Calculated properties

Calculations on Pnna SnWO4(010) covered by Fm-3m Pd(111) with r2SCAN+rVV10 (remark: this method failed a lab check: work of separation) yield a work of separation W_sep of 1.44 J/m2.

With GGA-PBEsol, we obtain for GdPd2Al3 (space group P6/mmm) an average volume per atom of 17.4 Å³/atom. Measurements on it find a volume of 17.60 Å³/atom (diffraction).

Calculations on AlNaSe2 (space group R-3m, #166) with GGA-PBEsol yield a hole conductivity effective mass (directional harmonic mean) of 0.530 m₀, a G_H of 33.42 GPa, an aggregate Young's modulus Y (VRH) of 82.44 GPa, a C11 of 115.2 GPa and a C12 of 33.22 GPa.

Calculations on a V_Ca center in CaO4Sr3 (space group Cmmm, #65) (under the most favorable growth conditions for the defect) with r2SCAN with HSE06 band edges yield a formation energy ΔE_f with the Fermi level at the center of the bandgap of 0.47 eV.

With r²SCAN, we obtain for CGeSc3 (space group Cmcm, #63) a number of electrons in occupied 2p states per C atom of 3.5 and a C 2p-band center vs. E_F (occupied states) of -2.47 eV.

With r²SCAN, we obtain for GdY3V4O16 (space group C222) a paramagnetic Curie–Weiss temperature of 0.056 K.

Calculations on C7H8N2OS (space group P21/c, #14) with r2SCAN+rVV10 yield a number of electrons in occupied 2p states per C atom of 2.7, a C 2p-band center vs. VBM (occupied states) of -4.90 eV, a number of electrons in occupied 1s states per H atom of 0.7, a H 1s-band center vs. VBM (occupied states) of -6.41 eV, a number of electrons in occupied 2p states per O atom of 4.6 and an O 2p-band center vs. VBM (occupied states) of -3.34 eV.

With r2SCAN+rVV10 with HSE06 band edges, we obtain for an I-43d Bi4Si3O12(110)/R-3c IrF3(10-14) junction a valence band offset ΔE_v (positive if lower in IrF3) of -1.18 eV.